Computed values

Q: What does r2SCAN+U give for Lu₅Mo₂O₁₂ (C2)?
A: The maximum local magnetic moment is 0.64 μB, the magnetization is 0.05 T and the min(E_non-FM) − EFM is 91 meV per magnetic atom.

Task: estimate the revTPSS result for CaCu5-type LaCo₅ (P6/mmm).
Answer: maximum local magnetic moment 1.58 μB, magnetization 0.99 T, modulus of the electron spin polarization P(EF) 80 % and min(E_non-FM) − EFM 50 meV per magnetic atom
In experiments on it, the ordered moment is 1.76 μB (for Co, 293 K, time-of-flight neutron powder diffraction) and the saturation magnetisation is 0.92 T (CaCu5 type, 4.2 K).

Task: estimate the DFT (r2SCAN) result for NiIrB (Fdd2) (remark: the magnetic order is undecided).
Answer: maximum local magnetic moment 0.35 μB, magnetization 0.12 T, modulus of the electron spin polarization P(EF) 30 % and min(E_non-FM) − EFM 1 meV per magnetic atom

Task: estimate the DFT (r2SCAN) result for NiIr₂Pt₆ (Immm).
Answer: maximum local magnetic moment 1.13 μB, magnetization 0.28 T, modulus of the electron spin polarization P(EF) 24 % and min(E_non-FM) − EFM 8 meV per magnetic atom

Task: estimate the r2SCAN+U result for Cs₃K₂BaNi₆O₁₂ (P-1).
Answer: maximum local magnetic moment 1.60 μB, magnetization 0.00 T and min(E_non-FM) − EFM -17.5 meV per magnetic atom

Task: estimate the DFT (r2SCAN) result for HfSF (P2₁3) (remark: the magnetic order is undecided).
Answer: maximum local magnetic moment 0.38 μB, magnetization 0.24 T, modulus of the electron spin polarization P(EF) 100 % and min(E_non-FM) − EFM 5 meV per magnetic atom

Task: estimate the r2SCAN+U result for Gd₂Ni₂O₅ (P4/mmm).
Answer: maximum local magnetic moment 6.96 μB, magnetization 0.00 T and min(E_non-FM) − EFM -92 meV per magnetic atom

Task: estimate the r2SCAN+U result for Sr16Fe16O47 (I4/mmm).
Answer: maximum local magnetic moment 3.62 μB, magnetization 0.84 T, modulus of the electron spin polarization P(EF) 100 % and min(E_non-FM) − EFM 11 meV per magnetic atom

Task: estimate the DFT (r2SCAN) result for Y₂FeSi₂ (C2/m).
Answer: maximum local magnetic moment 2.41 μB, magnetization 0.00 T, modulus of the electron spin polarization P(EF) 0.00 % and min(E_non-FM) − EFM -73 meV per magnetic atom

Q: What does r2SCAN+U give for CuNi₃O₄ (Cmmm) (remark: the magnetic order is undecided)?
A: The maximum local magnetic moment is 1.66 μB and the magnetization is 0.00 T.

Task: estimate the r2SCAN+U result for SrCuMn2O5 (P2/c).
Answer: maximum local magnetic moment 3.32 μB, magnetization 0.00 T and min(E_non-FM) − EFM -34 meV per magnetic atom

Q: What does hybrid DFT (HSE06) give for GaCr₂RhO₆ (R3)?
A: The maximum local magnetic moment is 2.45 μB, the magnetization is 0.00 T and the min(E_non-FM) − EFM is -26 meV per magnetic atom.

Q: What does DFT (r2SCAN) give for Mo₃Mn₃C (Fd-3m)?
A: The maximum local magnetic moment is 3.09 μB, the magnetization is 0.37 T and the modulus of the electron spin polarization P(EF) is 14 %.

Q: What does DFT (r2SCAN) give for Zr₃CoAs₂ (Pnma)?
A: The maximum local magnetic moment is 0.78 μB, the magnetization is 0.00 T, the modulus of the electron spin polarization P(EF) is 0.00 % and the min(E_non-FM) − EFM is -8 meV per magnetic atom.

Task: estimate the DFT (r2SCAN) result for Y2Ir2O7 (Fd-3m) (remark: the magnetic order is undecided).
Answer: maximum local magnetic moment 0.50 μB, magnetization 0.18 T, modulus of the electron spin polarization P(EF) 90 % and min(E_non-FM) − EFM -2 meV per magnetic atom

Q: What does DFT (r2SCAN) give for NiInCr4Se8 (F-43m)?
A: The maximum local magnetic moment is 2.92 μB, the magnetization is 0.00 T and the min(E_non-FM) − EFM is -32 meV per magnetic atom.

Q: What does DFT (r2SCAN) give for Fe₃Rh₄ (C2/m)?
A: The maximum local magnetic moment is 3.28 μB, the magnetization is 1.69 T, the modulus of the electron spin polarization P(EF) is 45 % and the min(E_non-FM) − EFM is 189 meV per magnetic atom.

Q: What does DFT (r2SCAN) give for Ti₄MnC₃ (P6₃/mmc)?
A: The maximum local magnetic moment is 3.90 μB, the magnetization is 0.00 T, the modulus of the electron spin polarization P(EF) is 0.00 % and the min(E_non-FM) − EFM is -15 meV per magnetic atom.

Q: What does r2SCAN+U give for MgCoF₆ (R-3) (remark: the magnetic order is undecided)?
A: The maximum local magnetic moment is 0.88 μB, the magnetization is 0.00 T and the min(E_non-FM) − EFM is 0.0 meV per magnetic atom.

Task: estimate the DFT (r2SCAN) result for Ba2MoSnAs4 (P-1).
Answer: maximum local magnetic moment 0.88 μB, magnetization 0.00 T, modulus of the electron spin polarization P(EF) 0.00 % and min(E_non-FM) − EFM -11 meV per magnetic atom

Task: estimate the DFT (r2SCAN) result for SmMn₂Ge₂ (I4/mmm) (remark: 4f moments left out).
Answer: maximum local magnetic moment 3.59 μB, magnetization 0.00 T, modulus of the electron spin polarization P(EF) 0.00 % and min(E_non-FM) − EFM -68 meV per magnetic atom
When it is measured, the saturation moment per atom is 0.68 μB (powder, 1.5 K, magnetisation to 7 T).

Task: estimate the DFT (r2SCAN) result for Mn₅As₄ (Cmc2₁).
Answer: maximum local magnetic moment 3.99 μB, magnetization 0.28 T, modulus of the electron spin polarization P(EF) 4 % and min(E_non-FM) − EFM -107 meV per magnetic atom

Task: estimate the DFT (r2SCAN) result for Ti₉Mo₃Al₄ (P4/mmm).
Answer: maximum local magnetic moment 1.34 μB, magnetization 0.00 T, modulus of the electron spin polarization P(EF) 0.00 % and min(E_non-FM) − EFM -47 meV per magnetic atom

Q: What does r2SCAN+rVV10 give for Ti₅RhSb₂ (I4/mcm) (remark: the magnetic order is undecided)?
A: The maximum local magnetic moment is 0.46 μB, the magnetization is 0.00 T, the modulus of the electron spin polarization P(EF) is 0.00 % and the min(E_non-FM) − EFM is -4 meV per magnetic atom.

Task: estimate the DFT (r2SCAN) result for Cs₁₂RhIr₃F₂₈ (Immm) (remark: the magnetic order is undecided).
Answer: maximum local magnetic moment 0.54 μB, magnetization 0.05 T and min(E_non-FM) − EFM 0.0 meV per magnetic atom

Task: estimate the DFT (r2SCAN) result for Ba3NiO4 (R-3c) (remark: the magnetic order is undecided).
Answer: maximum local magnetic moment 1.34 μB, magnetization 0.16 T and min(E_non-FM) − EFM 0.0 meV per magnetic atom

Task: estimate the DFT (r2SCAN) result for Al₁₆Ti₇NbO₄₀ (Fmm2) (remark: the magnetic order is undecided).
Answer: maximum local magnetic moment 0.22 μB, magnetization 0.02 T and min(E_non-FM) − EFM 0.0 meV per magnetic atom

Task: estimate the DFT (r2SCAN) result for Fe₂Al₂Ge (I4/mmm).
Answer: maximum local magnetic moment 1.47 μB, magnetization 0.00 T, modulus of the electron spin polarization P(EF) 0.00 % and min(E_non-FM) − EFM -64 meV per magnetic atom

Q: What does r2SCAN+U give for YCrO₄ (I4₁/a) (remark: the magnetic order is undecided)?
A: The maximum local magnetic moment is 0.80 μB, the magnetization is 0.00 T and the min(E_non-FM) − EFM is 0.0 meV per magnetic atom.

Q: What does r2SCAN+U give for orthorhombic GdVO₃?
A: The maximum local magnetic moment is 6.84 μB, the magnetization is 1.01 T and the min(E_non-FM) − EFM is -17 meV per magnetic atom.

Q: What does DFT (r2SCAN) give for HoAl (Cmcm) (remark: 4f moments left out; the magnetic order is undecided)?
A: The maximum local magnetic moment is 0.13 μB, the magnetization is 0.00 T, the modulus of the electron spin polarization P(EF) is 0.00 % and the min(E_non-FM) − EFM is -2.9 meV per magnetic atom.
In the lab, HoAl (Pbcm) shows a saturation moment per atom of 3.55 μB. In the lab, HoAl (orthorhombic, Pbcm) shows an ordered moment of 8.8 μB (for Ho, neutron diffraction).